Calculated properties

Formula  Space group  System  Theory  Result  measured
ordered Sn₀.₂₅Si₀.₂₅Ge₀.₅  P4̄m2, tetragonal  -  PET-OMAD-S (machine-learned potential)  lowest optical-branch frequency at the BZ center (negative for an imaginary mode) 55.18 cm^-1; mean coefficient of linear thermal expansion at room temperature 4.512 10⁻⁶/K; linear thermal expansion coefficient perpendicular to the c axis at room temperature -3.614 10⁻⁶/K; linear thermal expansion coefficient parallel to the c axis at room temperature 20.76 10⁻⁶/K; Grüneisen parameter at room temperature 0.524; heat capacity at constant pressure (300 K) 22.95 J/(mol K)  -
Ni₂VSe₄  Cm, monoclinic  double counting: fixed, kelvin: 600  PBEsol+DMFT at 600 K with a fixed double counting  percentage of magnetic-ion-derived states at the poorer edge of the DMFT gap Eg, reported as 0 if Eg is zero or set by a wide band 0.0 %; electronic heat capacity coefficient by DMFT 30.8 mJ/(mol K²)  -
BAl₂As₃  P3m1, trigonal  -  PET-OMAD-S (machine-learned potential)  lowest optical-branch frequency at the BZ center (negative for an imaginary mode) 61.15 cm^-1; mean coefficient of linear thermal expansion at room temperature 4.449 10⁻⁶/K; linear thermal expansion coefficient perpendicular to the c axis at room temperature 5.867 10⁻⁶/K; linear thermal expansion coefficient parallel to the c axis at room temperature 1.613 10⁻⁶/K; Grüneisen parameter at room temperature 0.592; heat capacity at constant pressure (300 K) 127.20 J/(mol K)  -
Th₅SiSb₃  P6₃/mcm, hexagonal  -  PBEsol, quasi-harmonic to first order, at constant pressure, with the electrons' part, if any  isobaric heat capacity Cp at room temperature (PBEsol) 225.0 J/(mol K)  -
Tc6CoGe  P-6m2  -  PBEsol, harmonic, at constant volume  isochoric heat capacity at T = 298 K from harmonic lattice dynamics (DFT-PBEsol) 185.6 J/(mol K)  -
ScRh2Sn  Fm-3m  -  PBEsol, harmonic, at constant volume  isochoric heat capacity at T = 298 K from harmonic lattice dynamics (DFT-PBEsol) 94.8 J/(mol K)  -
BaAlGeH  P3m1, trigonal  -  DFT-PBEsol  entropy (298.15 K) 108.32 J/(mol K)  -
AgSb5S8  P-1  -  a learned potential, harmonic, on a structure that the potential relaxed and DFT didn't  upper edge divided by lower edge of the lowest-frequency gap in the phonon spectrum computed with a machine-learning force field (1 without a gap) 1; ZPE (MLIP) 31.2 meV per atom; MLIP vibrational entropy S_vib at 298 K 518 J/(mol K)  -
DyRh₄In₃  Im3̄m, cubic  -  PBEsol, harmonic, at constant volume  isochoric heat capacity at T = 298 K from harmonic lattice dynamics (DFT-PBEsol) 192.0 J/(mol K)  -
ScIn2AlN4  Cmmm  -  PET-OMAD-S (machine-learned potential)  lowest optical-branch frequency at the BZ center (negative for an imaginary mode) 89.55 cm^-1; mean coefficient of linear thermal expansion at room temperature 12.83 10⁻⁶/K; Grüneisen parameter at room temperature 2.584; heat capacity at constant pressure (300 K) 165.60 J/(mol K); entropy (298.15 K) 167.12 J/(mol K)  -
BiSbS₂Cl₂  Pmc2₁, orthorhombic  -  r2SCAN+rVV10, harmonic  first phonon band gap edge ratio from r2SCAN (upper/lower, 1 when there is no gap) 1.05; vibrational zero-point energy at the r²SCAN level 29.5 meV per atom; phonon entropy at 298 K calculated with r2SCAN 225.0 J/(mol K); harmonic phonon specific heat Cph at 298 K using the r2SCAN functional 141.0 J/(mol K)  -
Hf₂TiGeO₈  I4̄, tetragonal  -  a learned potential, harmonic, at constant volume, on a structure that the potential relaxed and DFT didn't  lattice specific heat Cv at 298 K (harmonic phonons, ML potential) 214 J/(mol K)  -
CsCl-type ruthenium aluminide (RuAl)  -  -  DFT-PBEsol  mean coefficient of linear thermal expansion at room temperature 7.863 10⁻⁶/K; Grüneisen parameter at room temperature 1.828; heat capacity at constant pressure (300 K) 45.84 J/(mol K); entropy (298.15 K) 50.82 J/(mol K)  -
Ir₅Zn₂GeB₂  P4/mbm, tetragonal  -  PBEsol, quasi-harmonic to first order, at constant pressure, with the electrons' part, if any  isobaric heat capacity Cp at room temperature (PBEsol) 227 J/(mol K)  -
ordered RbI₀.₂₅Br₀.₇₅  Pm3̄m, cubic  -  DFT-PBEsol  mean electronic dielectric constant ε∞ 2.653; mean coefficient of linear thermal expansion at room temperature 42.62 10⁻⁶/K; Grüneisen parameter at room temperature 1.710; heat capacity at constant pressure (300 K) 52.70 J/(mol K); entropy (298.15 K) 112.30 J/(mol K); n_avg (long-wavelength limit, mean over directions) 1.629  -
TaH₂ (tantalum dihydride)  Fm3̄m, cubic  at: L  PBEsol, harmonic  PBEsol first phonon gap edge ratio (upper/lower, 1 if gapless) 7.38; E_ZPE from PBEsol phonons 165.5 meV per atom; harmonic lattice entropy at 298 K from PBEsol phonons 43.2 J/(mol K); isochoric heat capacity at T = 298 K from harmonic lattice dynamics (DFT-PBEsol) 28.5 J/(mol K); wavenumber of the lowest phonon branch at q = L (GGA-PBEsol, < 0 if imaginary) 93 cm^-1  -
hexagonal close-packed lutetium (Lu)  -  at 1 GPa  DFT-PBEsol  lowest optical-branch frequency at the BZ center (negative for an imaginary mode) 75.09 cm^-1; mean coefficient of linear thermal expansion at room temperature 7.974 10⁻⁶/K; Grüneisen parameter at room temperature 0.825; heat capacity at constant pressure (300 K) 25.80 J/(mol K); entropy (298.15 K) 49.60 J/(mol K)  Lu (P63/mmc) at ambient pressure: standard entropy 51 J/(mol K) (298.15 K, evaluated compilation); Lu (hcp, P63/mmc) at ambient pressure: linear thermal expansion coefficient 9.9 10⁻⁶/K (297 K, polycrystal average), Grüneisen parameter 1.15, heat capacity 6.4 cal/(mol K) (298 K)
HfNbC₂  P4/mmm, tetragonal  -  PET-OMAD-S (machine-learned potential)  entropy (298.15 K) 75.88 J/(mol K)  -
RbOH·2H₂O  I4mm, tetragonal  -  r2SCAN+rVV10, harmonic  first phonon band gap edge ratio from r2SCAN (upper/lower, 1 when there is no gap) 1.04; vibrational zero-point energy at the r²SCAN level 195.6 meV per atom; phonon entropy at 298 K calculated with r2SCAN 152.1 J/(mol K); harmonic phonon specific heat Cph at 298 K using the r2SCAN functional 115.2 J/(mol K)  -
A15 V₃Pt  Pm3̄n, cubic  -  DFT-PBEsol  lowest optical-branch frequency at the BZ center (negative for an imaginary mode) 92.48 cm^-1; mean coefficient of linear thermal expansion at room temperature 6.947 10⁻⁶/K; Grüneisen parameter at room temperature 1.705; heat capacity at constant pressure (300 K) 96.44 J/(mol K); entropy (298.15 K) 117.24 J/(mol K)  -
NaCl-type hafnium carbide (HfC)  -  -  PET-OMAD-S (machine-learned potential)  mean coefficient of linear thermal expansion at room temperature 6.658 10⁻⁶/K; Grüneisen parameter at room temperature 1.745; heat capacity at constant pressure (300 K) 38.76 J/(mol K); entropy (298.15 K) 41.58 J/(mol K)  linear thermal expansion coefficient 6.6 10⁻⁶/K (B1 (NaCl), MC_x), heat capacity 36.2 J/(mol K) (ceramic), standard entropy 41.21 J/(mol K) (298 K)
Tb₃CuGeO₇  P6₃, hexagonal  -  a learned potential, harmonic, on a structure that the potential relaxed and DFT didn't  upper edge divided by lower edge of the lowest-frequency gap in the phonon spectrum computed with a machine-learning force field (1 without a gap) 1.02; ZPE (MLIP) 60.1 meV per atom; MLIP vibrational entropy S_vib at 298 K 266 J/(mol K)  -
AlB2-type MgB2  P6/mmm  -  PBEsol, quasi-harmonic to first order, at constant pressure, with the electrons' part, if any  isobaric heat capacity Cp at room temperature (PBEsol) 49.8 J/(mol K)  heat capacity 11.59 cal/(mol K) (293 K)
LiF  Fm-3m  -  DFT (LDA)  mean coefficient of linear thermal expansion at room temperature 27.58 10⁻⁶/K; Grüneisen parameter at room temperature 1.649; heat capacity at constant pressure (300 K) 40.90 J/(mol K); entropy (298.15 K) 32.44 J/(mol K)  linear thermal expansion coefficient 36 10⁻⁶/K, Grüneisen parameter 1.603 (rock salt, single crystal, 298 K, from expansion, bulk modulus and heat capacity), heat capacity 41.6 J/(mol K) (298.15 K, evaluated compilation), standard entropy 35.9 J/(mol K) (cubic, 298 K)
ThBeSn  P6₃/mmc, hexagonal  element: Sn  PBEsol, harmonic  PBEsol first phonon gap edge ratio (upper/lower, 1 if gapless) 1.13; E_ZPE from PBEsol phonons 39.6 meV per atom; harmonic lattice entropy at 298 K from PBEsol phonons 96.9 J/(mol K); isochoric heat capacity at T = 298 K from harmonic lattice dynamics (DFT-PBEsol) 66.3 J/(mol K); mean vibration frequency ⟨ω⟩ of tin atoms with the PBEsol functional 139 cm^-1; one-dimensional root mean square displacement of tin atoms at 298 K (PBEsol) 0.071 Å  -
RbCo₄O₈  I4/m, tetragonal  double counting: following, kelvin: 600  PBEsol+DMFT at 600 K  percentage of magnetic-ion-derived states at the poorer edge of the DMFT gap Eg, reported as 0 if Eg is zero or set by a wide band 0.0 %; electronic heat capacity coefficient by DMFT 98 mJ/(mol K²)  -
AgHg₃SbO₆  R3̄c, rhombohedral  -  r2SCAN, harmonic  phonon entropy at 298 K calculated with r2SCAN 340 J/(mol K); softest cell-doubling zone-boundary phonon in r2SCAN (imaginary frequencies given as negative) 20 cm^-1; r2SCAN maximum zone-center phonon frequency without the nonanalytic correction 677 cm^-1; average phonon frequency ⟨ω⟩ calculated with r2SCAN 280 cm^-1; vibrational zero-point energy at the r²SCAN level 52.0 meV per atom; largest imaginary phonon frequency (r2SCAN, given as negative, 0 if none) 0 cm^-1  -
Co3OF4  Imm2  -  PET-OMat, harmonic, at constant volume, on a structure that the potential relaxed and DFT didn't  lattice specific heat Cv at 298 K (harmonic phonons, ML potential) 171.2 J/(mol K)  -
ErAuPb  F-43m  -  PBEsol, harmonic, at constant volume  isochoric heat capacity at T = 298 K from harmonic lattice dynamics (DFT-PBEsol) 73.5 J/(mol K)  -
L12 scandium trialuminide (ScAl3)  Pm3̄m, cubic  -  PET-OMAD-S (machine-learned potential)  mean coefficient of linear thermal expansion at room temperature 14.91 10⁻⁶/K; Grüneisen parameter at room temperature 1.685; heat capacity at constant pressure (300 K) 91.28 J/(mol K); entropy (298.15 K) 95.64 J/(mol K)  linear thermal expansion coefficient 16 10⁻⁶/K (polycrystal, 298 to 1173 K, push-rod dilatometry)
B1 lead sulfide (PbS)  -  -  DFT-PBEsol  mean coefficient of linear thermal expansion at room temperature 20.62 10⁻⁶/K; Grüneisen parameter at room temperature 2.349; heat capacity at constant pressure (300 K) 50.46 J/(mol K); entropy (298.15 K) 89.88 J/(mol K)  linear thermal expansion coefficient 20.3 10⁻⁶/K (cubic), Grüneisen parameter 1.9 (polycrystal, 340 K, approximate value), heat capacity 49.6 J/(mol K) (galena, 273 K), standard entropy 91.3 J/(mol K) (cubic, 298 K)
fcc iridium (Ir)  -  -  DFT-PBEsol  mean coefficient of linear thermal expansion at room temperature 6.068 10⁻⁶/K; Grüneisen parameter at room temperature 2.462; heat capacity at constant pressure (300 K) 24.87 J/(mol K); entropy (298.15 K) 35.02 J/(mol K)  linear thermal expansion coefficient 6.5 10⁻⁶/K (fcc, 293 to 373 K), Grüneisen parameter 1.97, heat capacity 25 J/(mol K) (fcc), standard entropy 8.48 cal/(mol K) (fcc, 298 K)